DFT results

In experiments on FeRh (Pm-3m), the Young's modulus is 170 GPa (measured Young's modulus). r2SCAN predicts that B2 iron rhodium [Pm-3m] has a shear elastic modulus of 86 GPa and an E of 227 GPa.

r2SCAN gives Y<sub>3</sub>Ru<sub>4</sub>Si<sub>12</sub> [Cmce] a shear elastic modulus of 104 GPa, an E of 255 GPa, a Poisson coefficient of 0.23, a ρ of 5.52 g/cm^3, an inverse volume compressibility of 156 GPa and a universal anisotropy index A^U of 0.05.

r2SCAN gives Al<sub>2</sub>SeO<sub>6</sub> [Pnnm] an energy above hull (E<sub>hull</sub>) of 38 meV/atom, an E<sub>coh</sub> of 5.05 eV atom⁻¹ and a ρ of 4.49 g/cm^3.

DD-RSH-CAM gives the Ga<sub>Sr</sub> defect in Sr<sub>3</sub>Ga<sub>2</sub>O<sub>6</sub> [I4/mmm] (Wyckoff site 2a, x = 0, y = 0, z = 0) a trap level E<sub>t</sub> − E<sub>v</sub> (+/0) of 4.31 eV, a trap depth E<sub>c</sub> − E<sub>t</sub> (+/0) of 0.02 eV, a trap level E<sub>t</sub> − E<sub>v</sub> (0/-) of 4.31 eV and a trap depth E<sub>c</sub> − E<sub>t</sub> (0/-) of 0.02 eV.

HSE06 predicts that AcScTeO<sub>6</sub> [P312] (uniaxial strain ε = +1% along [0001]) has a theoretical lowest direct bandgap of 4.883 eV, an energy relative to the unstrained structure of 0.549 meV/atom and a tension-positive uniaxial stress of 1.209 GPa.

r2SCAN+rVV10 predicts that ordered Hf<sub>0.5</sub>Zr<sub>0.5</sub>S<sub>3</sub> [Pm] has a mean Hf Bader volume of 11.9 Å^3, a mean Zr Bader volume of 12.1 Å^3 and a mean S Bader volume of 23.6 Å^3.

r2SCAN gives Ti2CrB2 [P4/mbm] a 3d orbital population per Ti atom (occupied states) of 2.8, a DOS-weighted average of E − E<sub>F</sub> over occupied Ti 3d states of -2.10 eV, a 3d orbital population per Cr atom (occupied states) of 5.0, a DOS-weighted average of E − E<sub>F</sub> over occupied Cr 3d states of -1.83 eV, a 2p orbital population per B atom (occupied states) of 2.7 and a DOS-weighted average of E − E<sub>F</sub> over occupied B 2p states of -3.06 eV.

r2SCAN predicts that CaCuAs [P6<sub>3</sub>/mmc] has a root mean square atomic displacement (Ca, ∥ c, 298 K) of 0.090 Å, an rms displacement of Ca perpendicular to c at 298 K of 0.095 Å, a root mean square atomic displacement (Cu, ∥ c, 298 K) of 0.111 Å, an rms displacement of Cu perpendicular to c at 298 K of 0.088 Å, a root mean square atomic displacement (As, ∥ c, 298 K) of 0.104 Å and an rms displacement of As perpendicular to c at 298 K of 0.076 Å.

rSCAN gives As<sub>4</sub>GeS<sub>8</sub> [F-43m] a theoretical band gap E<sub>g</sub> of 1.0 eV.

r2SCAN+rVV10 predicts that Tl<sub>4</sub>Ce<sub>3</sub>PuSe<sub>8</sub> [R-3m] has a m(Ce) of 1.01 μ_B and a m(Pu) of 4.80 μ_B.

r2SCAN+rVV10 predicts that Ba<sub>5</sub>PtSe<sub>4</sub> [I4/mmm] (at T = 600 K) has a κ<sub>ph</sub> ∥ a of 2.2 W/m·K, a b-direction phonon thermal conductivity k<sub>ph</sub> of 2.2 W/m·K and a κ<sub>L</sub>,c of 1.1 W/m·K.

r2SCAN predicts that Rb<sub>2</sub>AgF<sub>6</sub> [I4/mmm] has a 4p orbital population per Rb atom (occupied states) of 6.0, a centroid of the occupied Rb 4p PDOS (E<sub>VBM</sub> = 0) of -7.74 eV, a 4d orbital population per Ag atom (occupied states) of 8.6, a centroid of the occupied Ag 4d PDOS (E<sub>VBM</sub> = 0) of -5.05 eV, a 2p orbital population per F atom (occupied states) of 5.6 and a centroid of the occupied F 2p PDOS (E<sub>VBM</sub> = 0) of -2.48 eV.